DFT results

When Ga2Se2Te (I41md) is measured, the volume is 28.26 Å³/atom (diffraction). At the PBEsol level, Ga2Se2Te (space group I4_1md) shows a volume per atom of 28.2 Å3/atom.
Measurements on Cu2CdGeS4 (Pmn21) at ambient pressure find a volume of 19.85 Å³/atom (diffraction). According to HSE06, Cu2CdGeS4 (space group Pmn2_1) (external pressure of 12 GPa) has a volume per atom of 17.7 Å3/atom.
According to r²SCAN, Ba2SrWO6 (space group I4/m) has a volume per atom of 15.9 Å3/atom.
According to r²SCAN, KTmSiS4 (space group P2_1) has a volume per atom of 24.4 Å3/atom.
As measured, Al2SiO5 (P-1) has a volume of 9.14 Å³/atom (diffraction). At the HSE06 level, kyanite (Al2SiO5) shows a volume per atom of 9.2 Å3/atom.
According to r²SCAN, CrTiTaO6 (space group P4_2nm) has a volume per atom of 10.7 Å3/atom.
At the PBEsol level, TiRuNi3Al3 (space group Amm2) (-1.6% [100] uniaxial strain) shows a volume per atom of 12.4 Å3/atom.
According to HSE06, TiIrCoAl (space group F-43m) has a volume per atom of 13.5 Å3/atom.
According to r²SCAN, Cs2KInCl6 (space group R-3) has a volume per atom of 33.0 Å3/atom.
At the HSE06 level, LuScB2O6 (space group R-3) (-1% uniaxial strain along [0001]) shows a volume per atom of 10.6 Å3/atom.
According to r2SCAN+rVV10, La4Pt2Bi (space group Cmcm) has a volume per atom of 31.7 Å3/atom.
At the r2SCAN+U level, VO(SO4)·H2O (space group P212121) shows a volume per atom of 10.5 Å3/atom.
According to r2SCAN+rVV10, Bi2Ge2S5 (space group Pnma) has a volume per atom of 22.8 Å3/atom.
In the lab, C6H8O4Zn (P2/c) shows a volume of 9.40 Å³/atom (123 K, diffraction). According to r2SCAN+rVV10, C6H8O4Zn (space group P2/c) has a volume per atom of 9.0 Å3/atom.
At the r²SCAN level, D03 Fe3Al shows a volume per atom of 12.1 Å3/atom.
At the r²SCAN level, La5InAl4 (space group P4/mmm) shows a volume per atom of 28.4 Å3/atom.
At the rVV10 level, Sr2Pd4As3Pb (space group P-4m2) shows a volume per atom of 22.2 Å3/atom.
At the r²SCAN level, WMo8 (space group I4/mmm) shows a volume per atom of 15.7 Å3/atom.
In experiments on LiHo3Ge2O8F2 (C2/c), the volume is 12.19 Å³/atom (diffraction). According to r²SCAN, LiHo3Ge2O8F2 (space group C2/c) has a volume per atom of 12.1 Å3/atom.
According to r²SCAN, Sr2Pt3AgZn4 (space group P-4m2) has a volume per atom of 19.9 Å3/atom.
Measurements on LiInSi2O6 (C2/c) find a volume of 11.19 Å³/atom (diffraction). At the r²SCAN level, LiInSi2O6 pyroxene shows a volume per atom of 11.3 Å3/atom.
At the r²SCAN level, La2Pd5Sn2 (space group P4/mmm) shows a volume per atom of 21.3 Å3/atom.
According to PBEsol, Fr4BiAsP4 (space group Fmm2) has a volume per atom of 39.6 Å3/atom.
According to mBEEF, BaAuSi3 (space group I4mm) has a volume per atom of 20.2 Å3/atom.